Simulation summary

Calculations on Zn2CdSe3 in Cc, No. 9 with HSE06 yield an atomic volume of 25.0 Å3/atom.
Calculations on Na4CdP2 in Cc with r2SCAN+rVV10 yield an atomic volume of 20.9 Å3/atom.
Calculations on Er2TbSmN4 in P2/m, No. 10 with r2SCAN yield an atomic volume of 14.8 Å3/atom.
When In4Te3 (Pnnm) is measured, the volume is 31.62 Å³/atom (diffraction). With r2SCAN+D4, we obtain for In4Te3 in Pnnm, No. 58 an atomic volume of 32.5 Å3/atom.
With r2SCAN, we obtain for La6FeAg2 in P21/c an atomic volume of 31.4 Å3/atom.
With r2SCAN, we obtain for SnAu2Pd6 in P42/mnm, No. 136 an atomic volume of 16.0 Å3/atom.
Calculations on Rh4SiB in C2/c, No. 15 with r2SCAN yield an atomic volume of 13.2 Å3/atom.
Calculations on Rb2H2S in C2/c, No. 15 with LDA yield an atomic volume of 21.3 Å3/atom.